Computed values

- rock-salt NaCl (Fm-3m), +1.5% biaxial strain in the (001) plane: optB88-vdW (remark: without LO-TO splitting) highest-frequency Γ mode without LO–TO splitting 187 cm⁻¹; vs experiment: NaCl (Fm-3m): highest zone-centre phonon = 164 cm⁻¹ (film, far-infrared transmission)
- lime (CaO): DFT (PBEsol) (remark: without LO-TO splitting) highest-frequency Γ mode without LO–TO splitting 274 cm⁻¹; vs experiment: highest zone-centre phonon = 295 cm⁻¹ (infrared dielectric response)